First-principles data

monoclinic YTiNbO$_6$ (P2$_1$/c) | r2SCAN meta-GGA | Ti–O nearest-neighbor distance 1.77 Å | Nb–O nearest-neighbor distance 1.83 Å | Y–O nearest-neighbor distance 2.27 Å
C18H14N2O2S2 (P21/c) | r2SCAN+rVV10 | electron DOS effective mass 7.9 m_e | N$_C$ (300 K) 5.6e+20 per cm³ | energy distance from the lowest conduction band to the next 0.00 eV | effective mass (holes) 8.7 m_e | valence band DOS mass 8.6 m_e | hole effective density of states (Nv) at 300 K 6.3e+20 per cm³
trigonal AgZnGaF$_6$ (P$\bar{3}$1c) | r2SCAN meta-GGA | largest ω$_{LO}$ among the polar modes 534 cm^-1
monoclinic HfSn$_2$F$_8$ (C2/m) | r2SCAN+rVV10 | net magnetization 0.00 Bohr magnetons per atom
Cs2HfBrI5 (I4mm) | AM05 (remark: doubtful) | hole eff. mass (directional harmonic avg.) 0.848 m_e
tetragonal NbPd$_{15}$Sn$_4$ (P4/mmm) | r2SCAN meta-GGA | cell volume per atom 15.9 Å3/atom
tetragonal Nb$_5$Cr$_4$Ru (P4/mmm) | r2SCAN meta-GGA | mean imaginary part of the interband dielectric function from 800 to 2500 nm 32
GdAs (Fm-3m) | r2SCAN+rVV10 | d ln μ/d ln V of the magnetic moment μ 0.02 | bulk modulus B 80.1 GPa
rhombohedral InCr$_3$VTe$_8$ (R3m), (0001) surface plane, outermost layer V, subsurface 3 Te | r2SCAN+rVV10 | work function φ 5.07 eV
hexagonal Hf$_6$IrIn$_2$ (P$\bar{6}$2m) | r2SCAN meta-GGA | interband ε$_2$ at 0.5 eV 51 | interband ε$_2$ at 0.75 eV 34 | interband ε$_2$ at 1 eV 24 | interband ε$_2$ at 1.25 eV 21 | interband ε$_2$ at 1.5 eV 19 | interband ε$_2$ at 2 eV 17
trigonal FrCe(SO$_4$)$_2$ (P$\bar{3}$) | r2SCAN+U | valence-band separation E$_{v1}$ − E$_{v2}$ within the VBM spin channel 2.35 eV | energy spacing ΔE between the α- and β-spin valence-band tops 2.36 eV
orthorhombic Ba$_3$Ca$_4$Au$_4$ (Immm) | r2SCAN meta-GGA | unscreened intraband plasma energy 2.55 eV | smallest eigenvalue of the unscreened plasma frequency tensor 2.38 eV | lowest volume plasmon energy E$_p$ 3.51 eV | width Δ(ħω) of the transparency band above the plasmon 0.00 eV | plasmonic FOM (−Re ε/Im ε) at 633 nm 1.1 | total solar absorptance of an opaque surface 36 %
orthorhombic CaEuRh$_2$Sn$_4$ (Amm2), Sn-119 Mossbauer data | r2SCAN meta-GGA | mean IS (vs. CaSnO$_3$ or SnO$_2$) 1.86 mm/s
yttrium phosphide (100) (Fm$\bar{3}$m)/tetraindium triselenide (010) (Pnnm) stack | r2SCAN+rVV10 | closest atomic contact across the interface 2.92 Å | potential step due to the interface dipole -0.405 eV
triclinic C$_4$H$_{10}$Al$_3$FNO$_{13}$P$_3$ (P$\bar{1}$) | r2SCAN+rVV10 | electron DOS effective mass 0.78 m_e | N$_C$ (300 K) 1.7e+19 per cm³ | energy distance from the lowest conduction band to the next 1.09 eV | valence band DOS mass 17 m_e | hole effective density of states (Nv) at 300 K 1.8e+21 per cm³ | valence-band separation E$_{v1}$ − E$_{v2}$ 0.19 eV
half-Heusler HfCoSb, Sb monovacancy, at the allowed chemical potentials that minimize its formation energy | r2SCAN with HSE06 band edges | formation energy ΔE$_f$ with the Fermi level at the center of the bandgap 4.78 eV
trigonal YScCTe (P$\bar{3}$m1) | r2SCAN meta-GGA | ⟨V$_{Bader}$⟩(Y) 14.9 Å³ | ⟨V$_{Bader}$⟩(Sc) 10.9 Å³ | ⟨V$_{Bader}$⟩(C) 21.3 Å³ | ⟨V$_{Bader}$⟩(Te) 34.3 Å³
orthorhombic RuAsP (Pmn2$_1$) | r2SCAN meta-GGA | elastic modulus c$_{44}$ 161 GPa | elastic modulus c$_{55}$ 169 GPa | elastic modulus c$_{66}$ 88.9 GPa
orthorhombic TaRh$_5$ (Cmmm), (010) biaxial strain, ε = -0.5% | HSE06 hybrid DFT | electronic density of states near the Fermi level (within about 0.2 eV) 0.491 states/eV per atom | elastic strain energy 1.019 meV/atom | average in-plane stress (σ$_{xx}$ + σ$_{yy}$)/2 (tensile > 0) -2.376 GPa
triclinic Cd$_2$B$_2$O$_5$ (P$\bar{1}$), Cd interstitial, at the allowed chemical potentials that minimize its formation energy | r2SCAN with HSE06 band edges (remark: further charges may be stable) | formation energy ΔE$_f$ with the Fermi level at the center of the bandgap 1.26 eV
UB12 (Fm-3m), (111) surface | r2SCAN meta-GGA | surface formation energy 3.18 J/m^2
BiCrBO5 (C2/c) | r2SCAN+U | N(E$_F$) with SOC 0.17 per eV per atom
Li2CoSnS4 (Pc) | r2SCAN and PBEsol+U | elastic modulus c$_{44}$ 20.4 GPa | elastic modulus c$_{55}$ 18.6 GPa | elastic modulus c$_{66}$ 15.2 GPa | elastic modulus c$_{15}$ 0.4 GPa | elastic modulus c$_{25}$ -0.1 GPa | elastic modulus c$_{35}$ -0.6 GPa
orthorhombic ordered PbHf$_{0.5}$Ti$_{0.5}$O$_3$ (Imm2), at a pressure of 8 GPa | SevenNet-l3i5+D3(BJ) (machine-learned potential) | lowest optical phonon frequency at Γ (imaginary shown as negative) 38.86 cm^-1
LaTi2Si4 (I4/mmm), on the lattice of LaTi2Ga4 | HSE06 hybrid DFT | electronic density of states near the Fermi level (within about 0.2 eV) 0.324 states/eV per atom
rhombohedral MgHfAs$_2$ (R$\bar{3}$m), (10$\bar{1}$0) surface plane, slab thickness = 5.5 Å | DFT (PBEsol) | surface electron affinity (EA) 3.98 eV
trigonal Rb$_2$GdYTe$_4$ (P$\bar{3}$m1) | r2SCAN+rVV10 | Y–Te nearest-neighbor distance 3.10 Å | Gd–Te nearest-neighbor distance 3.12 Å | Rb–Te nearest-neighbor distance 3.62 Å
Ge2S3Br2 (P-1) | r2SCAN+rVV10 | calculated minimum direct energy gap 2.87 eV
cubic ZnIn$_2$S$_4$ | r2SCAN meta-GGA | ε$_∞$ 6.51 | ε$_{ion}$ 6.44 | refraction index 2.55 | birefringence magnitude 0.000 | sub-gap reflectivity R 0.191 | clamped-ion polarisability 23.3 Å³ per formula unit [lab value: ZnIn2S4 (R3m): refractive index = 2.5 (single crystal, at 480 nm, interference fringes at 10 micrometre wavelength); ZnIn2S4 (layered): electronic permittivity = 6 (in the basal plane, 300 K, infrared)]
orthorhombic CaLuYO$_4$ (Pnma) | an estimate of Ce³⁺'s light (PBEsol ΔSCF and a learned potential's force constants, scaled to measurement) | estimated Ce³⁺ 5d–4f photoluminescence (PL) energy 2.31 eV
monoclinic InRuO$_4$ (P2/c) | r2SCAN meta-GGA | bulk modulus B$_0$ 188 GPa
Rb2SrCd2O4 (C2/m) | r2SCAN meta-GGA | b-axis hole effective mass 3.2 m_e | [10$\bar{1}$] hole mass 3.4 m_e | hole effective mass at 22° from the c* axis 9.7 m_e